an estimate of Ce³⁺'s light (PBEsol ΔSCF and a learned potential's force constants) predicts that KLiGdF5 in P21/c has an estimated Ce³⁺ Stokes shift of 0.23 eV and an estimated FWHM of each of the two Ce³⁺ emission bands at 300 K of 192 meV. an estimate of Ce³⁺'s light (r2SCAN+U ΔSCF and a learned potential's force constants) gives Y2Be2SiO7 in P21 an estimated Ce³⁺ Stokes shift of 0.23 eV and an estimated FWHM of each of the two Ce³⁺ emission bands at 300 K of 207 meV.